Au (Fm-3m): theory against experiment

Band gap. Calculations give 0.00 eV with PBE+D4, 0.00 eV with HSEsol, 0.00 eV with DFT (r2SCAN), 0.00 eV with GW (G0W0@PBE), 0.00 eV with DFT (LDA), 0.00 eV with SCAN, 0.00 eV with r²SCAN+SOC, 0.00 eV with PW91, 0.00 eV with DFT (PBEsol), 0.00 eV with revPBE, 0.00 eV with RPBE+D3, 0.00 eV with PBE+D3(BJ), 0.00 eV with DFT (PBE) and 0.00 eV with hybrid DFT (HSE06). In the lab it is 0 eV (a metal, no gap).

C44. Calculations give 35.3 GPa with hybrid DFT (HSE06), 30.13 GPa with rSCAN, 27.47 GPa with DFT (PBE), 30.97 GPa with PBE+rVV10L, 35.06 GPa with WC, 41.3 GPa with HSEsol, 35.1 GPa with PBE0, 8.25 GPa with BLYP, 30.4 GPa with vdW-DF3-opt2, 26.5 GPa with DFT (r2SCAN), 5.35 GPa with PET-OMat-S (machine-learned potential), 45.37 GPa with revTPSS, 26.44 GPa with PET-MAD-S 1.6 (machine-learned potential) and 31.98 GPa with r²SCAN+D3(BJ). Experiment gives 41.95 GPa (fcc, single crystal, 300 K) and 42 GPa (cubic, single crystal, 296.5 K).

Thermal expansion at 300 K. Calculations give 18.57 10⁻⁶/K with DFT (PBE), 17.97 10⁻⁶/K with DFT (r2SCAN), 14.55 10⁻⁶/K with DFT (PBEsol), 13.45 10⁻⁶/K with DFT (LDA) and 16.81 10⁻⁶/K with PET-OMAD-S (machine-learned potential). Experiment gives 14.1 10⁻⁶/K (293 K, selected literature value), 14 10⁻⁶/K (bonding wire) and 14.2 10⁻⁶/K (at STP).

Longitudinal speed of sound. Calculations give 2.833 km/s with PET-MAD-S 1.6 (machine-learned potential), 3.13 km/s with SCAN, 3.29 km/s with DFT (PBEsol), 3.22 km/s with r²SCAN+D3(BJ), 3.168 km/s with optB86b-vdW, 3.267 km/s with AM05, 3.203 km/s with r²SCAN+rVV10, 3.059 km/s with optB88-vdW, 3.416 km/s with DFT (LDA), 3.123 km/s with PBE+rVV10L, 3.107 km/s with DFT (r2SCAN), 3.023 km/s with DFT (PBE), 3.3 km/s with revPBE+D3 and 2.89 km/s with revPBE. Experiment gives 3.291 km/s (298 K, quasi-isotropic) and 3.24 km/s (approximate).

Entropy at 300 K. Calculations give 47.05 J/(K mol Au) with DFT (LDA), 50.38 J/(K mol Au) with DFT (r2SCAN), 48.52 J/(K mol Au) with PET-OMAD-S (machine-learned potential), 51 J/(K mol Au) with DFT (PBE) and 48 J/(K mol Au) with DFT (PBEsol). Experiment gives 47.5 J/(mol K) (standard entropy, fcc, 298 K), 11.4 cal/(mol K) (standard entropy, 298 K, third-law calorimetry), 47.4 J/(mol K) (standard entropy, 298.15 K, evaluated compilation) and 11.3 cal/(mol K) (standard entropy, single crystal, 298 K).

C11. Calculations give 168 GPa with r²SCANh, 159.4 GPa with optB88-vdW, 163.4 GPa with PBE+D3, 193.4 GPa with DFT (PBEsol), 213.4 GPa with DFT (LDA), 204 GPa with HSE06+D3, 109.6 GPa with RPBE+D3, 181.6 GPa with r²SCAN+rVV10, 154.2 GPa with SevenNet-l3i5 (machine-learned potential), 165 GPa with hybrid DFT (HSE06), 169.7 GPa with DFT (r2SCAN), 171 GPa with vdW-DF3-opt2, 153.1 GPa with PW91 and 172.7 GPa with rev-vdW-DF2. Measurements give 186 GPa (fcc), 192.9 GPa (single crystal), 192.44 GPa (single crystal, 296.5 K) and 192.5 GPa (fcc, single crystal, 300 K).

Density. Calculations give 18.99 g/cm³ with r²SCAN+rVV10, 18.65 g/cm³ with DFT (r2SCAN), 18.22 g/cm³ with DFT (PBE), 19.64 g/cm³ with DFT (LDA), 19.26 g/cm³ with revTPSS and 19.24 g/cm³ with DFT (PBEsol). Measurements give 19.3 g/cm³ (pure), 19.32 g/cm³ (cast), 19.29 g/cm³ (fcc, 293 K) and 19.28 g/cm³ (fcc, 293 K, X-ray diffraction).

Transverse speed of sound. Calculations give 1.121 km/s with DFT (PBEsol), 1.199 km/s with TPSS, 1.023 km/s with DFT (PBE), 1.038 km/s with MACE-MPA-0 (machine-learned potential), 0.739 km/s with SevenNet-l3i5 (machine-learned potential), 0.997 km/s with BEEF-vdW, 1.001 km/s with DFT (r2SCAN), 1.059 km/s with rSCAN, 1.196 km/s with EAM (force field), 1.23 km/s with revPBE+D3, 1.11 km/s with vdW-DF-cx, 1.112 km/s with WC, 0.389 km/s with PET-OMat-S (machine-learned potential) and 1.135 km/s with DFT (LDA). Measurements give 1.2 km/s (polycrystal, 295 K) and 1.18 km/s.

Debye temperature. Calculations give 130.6 K with DFT (r2SCAN), 136.7 K with rev-vdW-DF2, 149.9 K with AM05, 131 K with OFR2, 132.4 K with DFT (PBE), 147.9 K with DFT (PBEsol), 132 K with r²SCANh, 150.8 K with DFT (LDA), 137.1 K with r²SCAN+rVV10, 132.3 K with PBE+D3, 126 K with BEEF-vdW, 138 K with rSCAN, 146 K with hybrid DFT (HSE06) and 157.2 K with EAM (force field). In the lab it is 164 K (calorimetric, from T-cubed law below 20 K), 170 K (approximate) and 175 K (Bloch-Grüneisen fit to resistivity).

Poisson's ratio. Calculations give 0.415 with HSE06+D3, 0.435 with DFT (PBE), 0.434 with PBE+rVV10L, 0.441 with vdW-DF2, 0.436 with rSCAN, 0.442 with DFT (r2SCAN), 0.434 with RPBE, 0.425 with hybrid DFT (HSE06), 0.435 with WC, 0.438 with DFT (LDA), 0.435 with optB86b-vdW, 0.428 with BEEF-vdW, 0.447 with PET-OMAD-S (machine-learned potential) and 0.434 with DFT (PBEsol). Measurements give 0.42 and 0.44 (293 K).